- CoSn4 (P4/nbm): PBEsol+DMFT electronic heat capacity coefficient γ 6.750 mJ/(mol K²)
- LaNiPdAs2 (No. 119), ε_biax = +1% in the (110) plane: PBEsol+DMFT electronic heat capacity coefficient γ 4.995 mJ/(mol K²)
- HfV2C2 (No. 166): PBEsol+DMFT electronic heat capacity coefficient γ 6.235 mJ/(mol K²)
- Fe2PdAlC (P4/mmm): PBEsol+DMFT electronic heat capacity coefficient γ 41.940 mJ/(mol K²)
- Mo2WAl (No. 123): PBEsol+DMFT electronic heat capacity coefficient γ 10.128 mJ/(mol K²)
- Ni3In (Pm-3m), +1% uniaxial strain along [110]: PBEsol+DMFT electronic heat capacity coefficient γ 26.784 mJ/(mol K²) [observed: Ni3In (P63/mmc): Sommerfeld coefficient 51.6 mJ/(mol K²) (with the phonons' share taken from Ni₃Sn, at a low temperature, from the heat capacity, on a sintered polycrystal)]
- HfRhPtMg (No. 119): PBEsol+DMFT electronic heat capacity coefficient γ 3.148 mJ/(mol K²)
- NbMoIr2Co4 (No. 38): PBEsol+DMFT electronic heat capacity coefficient γ 24.720 mJ/(mol K²)
- NiPdAuZn (No. 47): PBEsol+DMFT electronic heat capacity coefficient γ 19.292 mJ/(mol K²)
- V2MoSe4Te2 (P3m1): PBEsol+DMFT electronic heat capacity coefficient γ 37.575 mJ/(mol K²)
- TiN (No. 189): PBEsol+DMFT electronic heat capacity coefficient γ 5.548 mJ/(mol K²) [observed: TiN (Fm-3m): Sommerfeld coefficient 2.5 mJ/(mol K²) (low-temperature specific heat)]
- AgCuO2 (No. 14): PBEsol+DMFT electronic heat capacity coefficient γ 4.168 mJ/(mol K²)
- Zr3Ti2VCu2 (No. 5), cell parameters taken from Zr3Ti2VPd2: PBEsol+DMFT electronic heat capacity coefficient γ 33.712 mJ/(mol K²)
- Ir8Ni (I4/mmm), at 10 GPa: PBEsol+DMFT electronic heat capacity coefficient γ 24.291 mJ/(mol K²)
- ScTiP2 (No. 166), cell parameters taken from ScHfP2: PBEsol+DMFT electronic heat capacity coefficient γ 6.800 mJ/(mol K²)
- V2CSb (P63/mmc), +4.5% biaxial strain in the (0001) plane: PBEsol+DMFT electronic heat capacity coefficient γ 13.924 mJ/(mol K²)